Simulation summary

1. Ta3CSb in Cmcm, #63: r2SCAN imaginary dielectric function ε2 (interband only) at 0.5 eV 66, imaginary dielectric function ε2 (interband only) at 0.75 eV 53, imaginary dielectric function ε2 (interband only) at 1 eV 41, imaginary dielectric function ε2 (interband only) at 1.25 eV 35, imaginary dielectric function ε2 (interband only) at 1.5 eV 25, imaginary dielectric function ε2 (interband only) at 2 eV 19
2. BaMn3(P2O7)2 in P21/c: r2SCAN+U net magnetic moment μ 0.23 μB per atom
3. Mn5Li2O10 in P-1, #2: r2SCAN+U Vzz at the Li nucleus -0.042 ×10²¹ V/m², asymmetry parameter η of the Li EFG tensor 0.80, modulus of the lithium nuclear quadrupole coupling e²Qq/h 0.040 MHz, highest nuclear quadrupole resonance frequency of lithium 0.022 MHz
4. Fe2NaCl8 in C2/m, #12: r2SCAN+U+rVV10 shifted to the HSE06 gap long-wavelength refractive index 1.93, high-frequency dielectric constant 3.72, 589 nm refractive index 1.80, long-wavelength Δn 0.464, birefringence at 589 nm 0.535, absorption threshold for vertical transitions at α = 1 μm⁻¹ 1.84 eV
5. InAg2Ti in P2/m, #10, constrained to the ZrAg2In lattice: HSE06 density of electronic states g(E) within roughly 0.2 eV on either side of the Fermi level 0.515 states/eV per atom, average band velocity magnitude at EF 4.468 10⁵ m/s
6. kesterite Cu2ZnSiS4 in I-4: PET-OMat-S (machine-learned potential) volume per atom 18.3 Å³/atom [experimental value: Cu2ZnSiS4 (Pmn21): volume 18.26 Å³/atom (296 K, diffraction)]
7. NbLiTe2 in P6_3/mmc, #194: r2SCAN elastic tensor component C13 31.11 GPa, elastic tensor component C33 78.91 GPa, elastic tensor component C44 33.86 GPa, polycrystalline Poisson's ratio ν (Hill average) 0.230, isotropic aggregate VP 3.969 km s⁻¹, shear sound speed (polycrystalline) 2.350 km s⁻¹
8. C7H11Cl3O in P-1: r2SCAN+rVV10 shifted to the HSE06 gap absorption threshold for vertical transitions at α = 1 μm⁻¹ 5.06 eV, calculated optical absorption onset relative to Eg 0.06 eV, absorption threshold for vertical transitions at α = 10 μm⁻¹ 7.05 eV, direct optical absorption coefficient α at λ = 589 nm 0.00 per μm, ideal PCE at 0.5 μm absorber thickness (direct transitions only) 0.0 %
9. La3CTe in Pnma, #62: r2SCAN+rVV10 La 5d contribution to N(EF) in states per eV per La atom 0.44, La 4f contribution to N(EF) in states per eV per La atom 0.062, C 2p contribution to N(EF) in states per eV per C atom 0.16, Te 5s contribution to N(EF) in states per eV per Te atom 0.009, Te 5p contribution to N(EF) in states per eV per Te atom 0.036
10. Bi2Ni4Hf3Sb2 in I-42m, #121: r2SCAN shear modulus G 65.6 GPa, tensile modulus 166 GPa, Poisson coefficient 0.26, theoretical density 10.6 g/cm^3, bulk modulus (K) 115 GPa, elastic anisotropy (universal index) 0.01
11. CdNaPO4 in Pnma, #62: r2SCAN wavenumber ν̃ of the most intense IR line 933 cm-1, maximum IR mode intensity 920 km/mol, IR intensity summed over all modes 3787 km/mol, maximum polar-mode LO frequency ωLO 1131 cm-1
12. GaZn3LuO6 in R3m, #160: r2SCAN+SOC r²SCAN energy gap with spin-orbit interaction 1.89 eV
13. AuCu4Sc in F-43m, #216: WC density of electronic states g(E) within roughly 0.2 eV on either side of the Fermi level 0.597 states/eV per atom
14. amorphous 33.3Al2O3·66.7SiO2: r2SCAN+rVV10 (remark: a learned potential made the glass) density (d) 2.562 g/cm^3, tensile modulus 86.507 GPa, average coordination number of the cations 4.171, mean nearest-neighbour bond distance 1.713 Å, formation energy per atom (E_form) -3.038 eV per atom
15. AlN, Zn_Al-Ge_Al pair: PBE0 ε(1+/0) − Ev 0.78 eV, ε(0/2-) − Ev 5.57 eV
16. NiAu4In in P4/mmm: OFR2 ΔEf 0.00 eV per atom
17. AlAg14Mg in Amm2, #38: r2SCAN Ag 4d contribution to N(EF) in states per eV per Ag atom 0.048, Al 3p contribution to N(EF) in states per eV per Al atom 0.69
18. VLiHP2O7 in P-1, #2: HSE06 calculated smallest direct band-gap energy Eg,dir 4.00 eV
19. Pt2IrRh2 in Immm, #71: r2SCAN Rh 4d contribution to N(EF) in states per eV per Rh atom 1.44, Ir 5d contribution to N(EF) in states per eV per Ir atom 1.15, Pt 5d contribution to N(EF) in states per eV per Pt atom 1.10
20. Sc4MgIr2Zn in R-3m, 193Ir Mössbauer spectrum: r2SCAN Ir Mössbauer shift δ (w.r.t. Ir metal) 1.73 mm/s
21. Ga2Mg2CaN4 in Cm, #8, mobile electrons: r2SCAN+SOC Seebeck coefficient at room temperature and a carrier concentration of 1e+18 cm⁻³ -302 μV K⁻¹, Seebeck coefficient at room temperature and a carrier concentration of 1e+19 cm⁻³ -128 μV K⁻¹, Seebeck coefficient at room temperature and a carrier concentration of 1e+20 cm⁻³ -34 μV K⁻¹
22. C8H10N6O5 in P2_1, #4: r2SCAN+rVV10 me* along [10−1] 13 m₀, electron effective mass along a direction 3° from [101] 27 m₀
23. WY2O6 in P2_12_12_1, #19: r2SCAN powder d_eff 0.19 pm/V, largest nonlinear optical coefficient d with fundamental and second harmonic polarised in the same direction 0.27 pm/V, Miller's delta 0.005 pm/V
24. Mg3AsN in Cmcm, #63: r2SCAN net magnetic moment μ 0.00 μB per atom
25. HgNa2Cs3F9 in P-3m1, #164: r2SCAN Hg 5d contribution to N(EF) in states per eV per Hg atom 1.22, F 2p contribution to N(EF) in states per eV per F atom 0.86
26. Pd5SnTe2 in I4/mmm: r2SCAN+rVV10 ΔEf -0.45 eV per atom
27. SnSrSe2 in Pmc2_1, #26: r2SCAN+rVV10 ΔEf -1.42 eV per atom
28. Y2O5C in Cmcm, #63: r2SCAN+D4 volume per atom 12.0 Å³/atom
29. AgCu3Y4 in Pmmm, #47: r2SCAN width of the energy range where the principal components of Re ε differ in sign 0.00 eV, mean imaginary part of the interband dielectric function from 800 to 2500 nm 29
30. FeAl6(100) (Cmcm) deposited on HfS3(001) (P2_1/m): r2SCAN+rVV10 minimum interfacial distance 2.32 Å, interface dipole potential -0.77 eV
31. Mn2CrB4 in Immm, #71: r2SCAN net magnetic moment μ 0.50 μB per atom
32. MgCdHg2Te4 in I-42m: PBEsol a-axis length 6.502 Å, lattice parameter c 12.94 Å, theoretical density 6.364 g/cm^3, ⟨dNN⟩ 2.800 Å